- Ba3SrMg4F16 (Cm), p-type conduction: r²SCAN with spin–orbit coupling (remark: The holes are so heavy that they may hop rather than move in bands, which the calculation assumes) Seebeck coefficient at 900 K (doping 1e+18 per cm³) 838 μV/K, Seebeck coefficient at 900 K (doping 1e+19 per cm³) 640 μV/K, Seebeck coefficient at 900 K (doping 1e+20 per cm³) 442 μV/K, Seebeck coefficient at 900 K (doping 1e+21 per cm³) 247 μV/K
- monoclinic TbO(OH), (001) face, top layer O, then H, from the bulk band edges: r2SCAN (remark: 4f levels left out) surface electron affinity 0.27 eV
- BaLaCuO2(BO3) (P4bm): r2SCAN (remark: without LO-TO splitting) top optical phonon 1244 cm⁻¹
- Sr2CuAsP (Pmmn): r²SCAN+rVV10 elastic constant (C44) 34.2 GPa, elastic constant (C55) 10.1 GPa, elastic constant (C66) 29.0 GPa
- weberite Sr2Sb2O7, neutral O vacancy (V(O)) (site 1 of 3), 44-atom cell, from the pure elements: PBEsol defect formation energy 3.86 eV
- MgSnO3 (Cmcm): rigid-ion Morse (force field) volume 11.0 Å³ per atom
- Ti2CO (R-3m), spin-orbit: if heavy: isotropic Eliashberg theory in r²SCAN superconducting temperature by isotropic Eliashberg theory in r2SCAN, with any correction for spin-orbit coupling 1.3 K
- AsTe (P-3m1): HSE06 with spin–orbit coupling undoped carriers of each sign (300 K) 1.6e+19 per cm³, undoped carriers of each sign (600 K) 4.3e+19 per cm³, undoped carriers of each sign (900 K) 8e+19 per cm³
- Sb2Se2S (R3m): r²SCAN+rVV10 (remark: has imaginary modes) most imaginary phonon frequency -20 cm-1, highest phonon frequency 260 cm-1, highest longitudinal phonon frequency at gamma 260 cm-1
- 36H-SiC (P3m1), +2.25% shear strain between [0001] and [11-20]: DD-RSH-CAM calculated band gap 2.78 eV [experiment: unstrained SiC (phase not stated): band gap 2.3 eV (298 K, one of two polymorphs)]
- Y4Fe4In (C2/m): r2SCAN shear modulus 28.9 GPa, Young's modulus 75.3 GPa, Poisson ratio 0.30, density 5.91 g/cm³, hydrostatic bulk modulus 63.2 GPa, universal anisotropy index 0.54
- MgNi4Cu (F-43m): r2SCAN volume 12.0 Å³ per atom
- orthorhombic PtSi (Pnma), +2% uniaxial strain along [001]: vdW-DF-C09 volume 15.3 Å³ per atom [experiment: unstrained PtSi (Pnma): volume 14.95 Å³/atom (diffraction)]
- PbO (Pmn21): r2SCAN (remark: signs depend on the cell's orientation) second-harmonic coefficient (d33) 12.0 pm/V, second-harmonic coefficient (d31) -6.38 pm/V, second-harmonic coefficient (d32) 4.29 pm/V
- Hf2ZrO (C2): BLYP (remark: doubtful: it includes the strain energy of another functional's geometry) energy of formation -1.36 eV per atom
- La3Pt4Si4 (Immm): r2SCAN energy of formation -1.20 eV per atom
- triclinic Ca2V2O7(100)/rhombohedral Al2O3(01-12) stack: r²SCAN+rVV10 with HSE06 band edges valence offset (film less substrate) -0.0152 eV, conduction offset (film less substrate) -3.70 eV
- AuSbF6 (R-3): HSE06 calculated band gap 2.42 eV
- Ag2GaBS4 (I-4), Ag vacancy, site 2c at 0 0.5 0.25, in the growth that favours it most: r²SCAN with HSE06 band edges formation energy with Fermi level in mid gap -0.15 eV
- MgV2O2F8 (C2/m), at 1 GPa: r²SCANh calculated smallest direct gap 4.639 eV
- MgGa2Ge (P4/mmm): PET-OMAD-S (machine-learned potential) elastic constant C44 8.48 GPa, Poisson's ratio (Hill average) 0.407, longitudinal speed of sound in a polycrystal 3.697 km/s, transverse speed of sound in a polycrystal 1.466 km/s, elastic Debye temperature 188.9 K
- Co2InGe2 (P-3m1): PBEsol volume 14.9 Å³ per atom
- LaRhSe (P3m1): r2SCAN field gradient Vzz (La) 0.90 ×10²¹ V/m², field gradient's asymmetry (La) 0.00, quadrupole coupling size (La) 4.49 MHz, highest NQR line (La) 0.961 MHz, field gradient Vzz (Rh) 16.8 ×10²¹ V/m², field gradient's asymmetry (Rh) 0.00
- Zr2Mn3Au (P63/mmc), double counting: fixed, bands: r2scan, kelvin: 600: r²SCAN+DMFT at 600 K with a fixed double counting magnetic ions' share of the states at the poorer edge of the gap by DMFT, taken as 0 if there is no gap or a wide band sets it 0.00 %
- Sr3Y2Si3 (Pbam): r2SCAN net moment 0.00 μB per atom
- CsCuO (I4/mmm), temperature: 300: r²SCAN+U lattice thermal conductivity along c at 300 K by the Boltzmann equation in r2SCAN+U 1.32 W/(m K)
- Pb5HgS6 (P-3m1): GLLB-SC hole mass (harmonic mean over directions) 0.302 m_e
- AcMn2SnO6 (P1): r²SCAN+U hole mass (at 15° from the normal to the ac plane) 5.4 m_e, hole mass (at 10° from c) 6.7 m_e, hole mass (at 17° from a) 9.9 m_e
- GeTe2 (Fdd2), +3% biaxial strain in the (001) plane, other dimensions held: PET-OMat-S+D3(BJ) (machine-learned potential) (remark: without LO-TO splitting) top optical phonon 246 cm⁻¹
- GeSi2As3 (C2/m): r²SCAN+rVV10 energy above hull 0.0 meV/atom, cohesive energy 3.91 eV/atom, density 4.22 g/cm³
- Ti5Pd (P4/mmm), (110) face, 8.2 Å film: r²SCAN+rVV10 density of states within about 0.2 eV of the Fermi level 1.053 states/eV per atom
- Hf5TiN6 (P-6m2), substitutional Zr impurity at the Ti site (Zr(Ti)), 1 in 4: r2SCAN lattice constant a 3.123 Å, lattice constant c 16.19 Å, mean distance from the doped site to its 6 nearest neighbours 2.257 Å, change in volume per atom 0.932 %